## Al₂ZnGeO₆ in R3
DFT (r2SCAN) results
lowest ω_opt(Γ) (< 0 if imaginary): 138.2 1/cm
mean clamped-ion dielectric constant: 3.550
orientationally averaged refractive index in the long-wavelength limit: 1.884
extraordinary minus ordinary refractive index: -0.028

## MoTa₂Te₆ in C2/m
r²SCAN+rVV10 results
modulus of rigidity: 22.3 GPa
Young's modulus of elasticity: 55.8 GPa
negative ratio of transverse to axial strain: 0.25
ρ: 8.36 g/cm^3
bulk modulus −V(∂P/∂V): 32.2 GPa
universal anisotropy index (5G_V/GR + KV/KR − 6): 2.5

## CsGeI₃(11-20)/K₃AuO(110) interface
r²SCAN+rVV10 results
work of separation per unit area: 0.219 J m-2
shortest interfacial contact distance: 3.33 Å
interfacial dipole energy: 2.34 eV

## FeSrNaF₆ in P2₁2₁2₁
r²SCAN+U results
√⟨u²⟩ per Cartesian component for Na at 0 K: 0.065 Å
√⟨u²⟩ per Cartesian component for Sr at 0 K: 0.044 Å
√⟨u²⟩ per Cartesian component for Fe at 0 K: 0.044 Å
√⟨u²⟩ per Cartesian component for F at 0 K: 0.070 Å

## Sr6CaZr(BO3)6 in R-3
DFT (r2SCAN) results
bulk modulus −V(∂P/∂V): 65.1 GPa

## ZrSe3 in P21/m
rev-vdW-DF2 results
mean atomic volume: 23.9 A^3/atom
measured: volume 23.89 Å³/atom (diffraction)

## ZrScMg in P3m1
hybrid DFT (HSE06) results
formation energy per atom: 0.01 eV/atom

## Pd₂₀La₃Ge₆ in Fm-3m
DFT (r2SCAN) results
interband ε2 at 3 eV: 13
interband ε2 at 5 eV: 6.9

## CdZrO3 in R-3c
DFT-PBEsol results
remark: without LO-TO splitting
highest-frequency Γ mode without LO–TO splitting: 750 1/cm

## Al₅Pt₃Si in C2/c
DFT (r2SCAN) results
stiffness matrix element C46: -2.0 GPa

## HgZnBeSe₃ in Cm
DFT (r2SCAN) results
conduction-band effective mass: 0.13 m_e

## Be₂Na₄K₂O₅ in P4₂/mnm
DFT (r2SCAN) results
cV(298 K): 0.945 kJ/(kg K)

## Rh₄SrB in P6/mmm
DFT (r2SCAN) results
volume-normalized absorption cross section of a small nanosphere in water (400–700 nm): 15 μm²/μm³
volume-normalized absorption cross section of a small nanosphere in water (700–1350 nm): 4.5 μm²/μm³

## VScO₄ in Cmcm, Cl(O), 8f (0, 0.24, 0.04), growth conditions giving the lowest defect formation energy
r²SCAN with HSE06 band edges results
remark: further charges may be stable
formation energy in the +1 charge state with the Fermi level at the valence band maximum: -1.70 eV
formation energy in the 0 charge state with the Fermi level at the valence band maximum: 1.56 eV

## Nb2Mo2MnBeAlSi in Fmmm
DFT (r2SCAN) results
maximum magnetic moment on an individual atom: 2.84 Bohr magnetons
magnetisation μ0M: 0.00 T
magnitude of the spin polarization at the Fermi level: 0.00 %
energy of the lowest non-ferromagnetic order relative to the ferromagnetic state: -83 meV per magnetic atom

## Ca₄Sr₂TeSeS₄ in C2
DFT-PBEsol results
mean atomic volume: 25.7 A^3/atom

## amorphous Si₀.₄₂Nb₀.₃₂Ge₀.₂₆O₂.₁₆
r²SCAN+rVV10 results
remark: a learned potential made the glass; the cells have voids
mass density: 3.24 g/cm^3

## Ir₈Ta in I4/mmm
DFT-PBEsol results
smallest principal value of the phonon-limited resistivity tensor at 300 K with spin-orbit coupling (SOC): 17.12 μΩ-cm
resistivity anisotropy ρ_max/ρ_min with SOC: 1.51
phonon-limited resistivity at 77 K from the Ziman formula, including spin-orbit coupling: 3.42 μΩ-cm
temperature coefficient of resistivity (TCR) due to electron-phonon scattering at 300 K, including spin-orbit interaction: 0.359 % per K
Drude scattering time τ at 300 K (with SOC): 9.1 fs
ħω_p (PBEsol+SOC): 4.94 eV

## COS in R3m, 4.5 GPa
G0W0+BSE results
ground-state direct-exciton binding energy: 2.523 eV
lowest optically allowed excitonic transition energy: 5.245 eV
refractive index at 589 nm including excitonic effects: 1.834
measured: COS (R3m): refractive index 1.574 (film, at 670 nm, 50 K, two-angle laser interferometry)

## Cu₃TlTe₃ in R-3
r²SCAN+rVV10 results
CIELAB lightness L*: 53
CIELAB a*: 8
color parameter b*: -13
C* value in CIELAB color space: 16

## Ga₃In₄N₇ in P3₁, temperature: 300, grain: 20
DFT (r2SCAN) results
c-axis κ_lat at 300 K from first-principles Boltzmann transport (r²SCAN): 37.83 W/m-K

## Ga₂Ir₄NiFe in P4/mmm
DFT (r2SCAN) results
Fe 3d electron count per atom (filled states): 6.4
occupied Fe 3d band center relative to the Fermi level: -4.30 eV
Ni 3d electron count per atom (filled states): 8.6
occupied Ni 3d band center relative to the Fermi level: -2.57 eV
Ir 5d electron count per atom (filled states): 8.1
occupied Ir 5d band center relative to the Fermi level: -3.43 eV

## SnCuAu in I4/mmm
DFT-PBEsol results
mean atomic volume: 17.7 A^3/atom

## MgSr₄Ba₃ in P4/mmm
DFT (r2SCAN) results
magnetisation μ0M: 0.004 T
P(EF): 17 %